{"compound": "niobium(IV) sulfide (NbS2)", "space_group": "P6_3mc, #186", "system": "sheet, N = 3 layers", "method": "PBE+D3(BJ)", "cleavage energy [J/m2]": 0.59}
{"compound": "ScCuAsCl", "space_group": "P-3m1, #164", "method": "r2SCAN", "ε_∞": 9.32, "min. optical phonon freq. (Γ point) [1/cm]": 42, "highest zone-centre phonon wavenumber with the longitudinal-optical (LO) correction [1/cm]": 305, "mean polar phonon frequency [1/cm]": 171}
{"compound": "BiCdO2I", "space_group": "P2_1/m, #11", "method": "an optimally tuned hybrid (PBE-based, with a spin-orbit correction)", "offset of the lowest direct gap above the band gap, calculated with the optimally tuned hybrid [eV]": 0.19}
{"compound": "KO3Br", "space_group": "R3m, #160", "system": "pressurized to 3 GPa", "method": "r2SCAN", "unit-cell edge length a [Å]": 5.835, "D_calc [g/cm^3]": 3.642, "mean nearest-neighbour distance [Å]": 1.908, "shortest K–neighbor distance in the first coordination shell [Å]": 2.852, "distance from K to its farthest first-shell neighbor [Å]": 2.952, "(V − V_0)/V_0 [%]": -9.280, "experimental value": "KO3Br (KO3Br type, R3m) at ambient pressure: a = 6.015, c = 8.142 Å; KO3Br (R3m) at ambient pressure: density = 3270 kg/m³, or 3.27 g/cm³ (291 K)"}
{"compound": "Ta2FeH2", "space_group": "I4/mmm", "method": "r2SCAN", "D_calc [g/cm^3]": 13.28, "formation energy ΔE_cp relative to the most competing phases [meV atom⁻¹]": 41, "atomization energy per atom [eV/atom]": 5.18, "electronic density of states at the Fermi level N(E_F) [per eV per atom]": 0.38}
{"compound": "Nb6C3Te5", "space_group": "Cm, #8", "method": "PBE", "magnetic moment [μB per atom]": 0.00}
{"compound": "strontium zinc niobate (Sr3ZnNb2O9)", "space_group": "P-3m1, #164", "method": "r2SCAN", "D_calc [g/cm^3]": 5.63, "formation energy ΔE_cp relative to the most competing phases [meV atom⁻¹]": -6, "atomization energy per atom [eV/atom]": 6.02, "experimental value": "density = 5.667 g/cm³ (1:2 ordered hexagonal perovskite, theoretical density from lattice parameters)"}
{"compound": "ErHTe", "space_group": "P-6m2", "method": "r²SCAN+rVV10", "D_calc [g/cm^3]": 8.80, "formation energy ΔE_cp relative to the most competing phases [meV atom⁻¹]": -95}
{"compound": "K2V5O13", "space_group": "C2", "method": "r²SCAN+U", "remark": "the magnetic order is undecided", "largest site-resolved magnetic moment [μ_B]": 0.66, "spontaneous magnetization [T]": 0.03, "ferromagnetic stabilization energy relative to the lowest competing magnetic order [meV per magnetic atom]": 0.0}
{"compound": "Zn2SSe", "space_group": "P3m1, #156", "method": "PET-OMAD-S (machine-learned potential)", "C44 [GPa]": 26.05, "isotropic Poisson ratio (VRH)": 0.305, "longitudinal acoustic velocity (polycrystalline average) [km/s]": 4.806, "transverse wave speed c_T in a polycrystalline solid [km/s]": 2.547, "Debye characteristic temperature from elastic data [K]": 308.4}
{"compound": "TlScF6", "space_group": "R-3, #148", "method": "HSE06", "theoretical E_g (direct) [eV]": 6.00}
{"compound": "RbV2O4", "space_group": "I4/mmm", "method": "r2SCAN", "D_calc [g/cm^3]": 3.78, "formation energy ΔE_cp relative to the most competing phases [meV atom⁻¹]": 143, "atomization energy per atom [eV/atom]": 5.48, "electronic density of states at the Fermi level N(E_F) [per eV per atom]": 0.24}
{"compound": "Hf2BCl2", "space_group": "R-3m", "system": "wavelength: 633, thickness: 10", "method": "r²SCAN+rVV10, from the optical spectrum", "plasma frequency of the Drude term [eV]": 4.01}
{"compound": "NaCdF3", "space_group": "Pnma, #62", "method": "r2SCAN", "ε_∞": 2.23, "min. optical phonon freq. (Γ point) [1/cm]": -77, "highest zone-centre phonon wavenumber with the longitudinal-optical (LO) correction [1/cm]": 472}
{"compound": "CdZnTe2", "space_group": "P-4m2, #115", "method": "PBEsol", "mean atomic volume [Å3/atom]": 31.0}
{"compound": "Li paired with O in Ga24In12N36 of 4 nm thickness", "method": "HSE06 multiphonon and radiative capture coefficients in Shockley-Read-Hall statistics", "log₁₀ of the Shockley-Read-Hall (SRH) carrier lifetime [s]": -6.90}
{"compound": "xenotime yttrium(III) phosphate", "space_group": "I4_1/amd, #141", "method": "r2SCAN", "magnetic moment [μB per atom]": 0.00}
{"compound": "RbBiP2S6", "space_group": "P21", "method": "r²SCAN+rVV10", "D_calc [g/cm^3]": 3.66, "formation energy ΔE_cp relative to the most competing phases [meV atom⁻¹]": -18, "atomization energy per atom [eV/atom]": 3.53}
{"compound": "K2NaBiBr6", "space_group": "P21/c", "method": "r2SCAN", "self-trapping energy of the hole polaron [eV]": 0.72, "self-trapped hole level depth [eV]": 2.22}
{"compound": "Zr3Te2", "space_group": "I4/mmm, #139", "method": "r2SCAN", "D_calc [g/cm^3]": 6.61, "formation energy ΔE_cp relative to the most competing phases [meV atom⁻¹]": 29, "atomization energy per atom [eV/atom]": 5.17, "electronic density of states at the Fermi level N(E_F) [per eV per atom]": 0.37}
{"compound": "LaCu2Al2", "space_group": "I4/mmm", "method": "r2SCAN", "mean atomic volume [Å3/atom]": 18.6}
{"compound": "MgIn2SnP4", "space_group": "I-42m", "method": "r²SCAN+rVV10", "D_calc [g/cm^3]": 4.10, "formation energy ΔE_cp relative to the most competing phases [meV atom⁻¹]": 0, "atomization energy per atom [eV/atom]": 3.47}
{"compound": "GeTa2O7", "space_group": "C2, #5", "method": "PBE", "magnetic moment [μB per atom]": 0.00}
{"compound": "caesium metaphosphate (CsPO3)", "space_group": "P2_1/c, #14", "method": "HSE06", "static dielectric constant κ": 6.4}
{"compound": "hexagonal close-packed elemental magnesium", "system": "+1.5% (0001) biaxial strain", "method": "PBE+D3", "lowest optical phonon frequency at Γ (imaginary shown as negative) [1/cm]": 126.3}
{"compound": "TaH2", "space_group": "P63mc", "method": "r2SCAN", "D_calc [g/cm^3]": 13.19, "atomization energy per atom [eV/atom]": 4.33, "electronic density of states at the Fermi level N(E_F) [per eV per atom]": 0.21}
{"compound": "BaOs2B2", "space_group": "I4/mmm, #139", "method": "PBEsol", "magnetic moment [μB per atom]": 0.00}
{"compound": "KPt4Ge", "space_group": "P-6m2, #187", "method": "HSE06+D3", "magnetic moment [μB per atom]": 0.00}
{"compound": "B1 burnt lime", "system": "+2.4% (001) biaxial strain", "method": "HSE06", "theoretical E_g^dir [eV]": 5.650, "experimental value": "unstrained CaO (Fm-3m): smallest direct gap = 7.08 eV (assigned to Γ though others put the least direct gap at X, at an unstated temperature)"}
{"compound": "niggliite (PtSn)", "system": "(0001) biaxial strain, ε_∥ = -3.6%, ε_⊥ = 0", "method": "PBE", "theoretical bandgap [eV]": 0.00, "experimental value": "unstrained PtSn (B8_1, P63/mmc): band gap = 0 eV (a metal, no gap)"}
{"compound": "MgNi4O8", "space_group": "R-3m, #166", "method": "r²SCAN+U", "largest site-resolved magnetic moment [μ_B]": 1.70, "spontaneous magnetization [T]": 0.00, "ferromagnetic stabilization energy relative to the lowest competing magnetic order [meV per magnetic atom]": -5}
{"compound": "Mn3Fe2O8", "space_group": "C2/m", "method": "r²SCAN+U", "ΔE_f [eV/atom]": -1.82}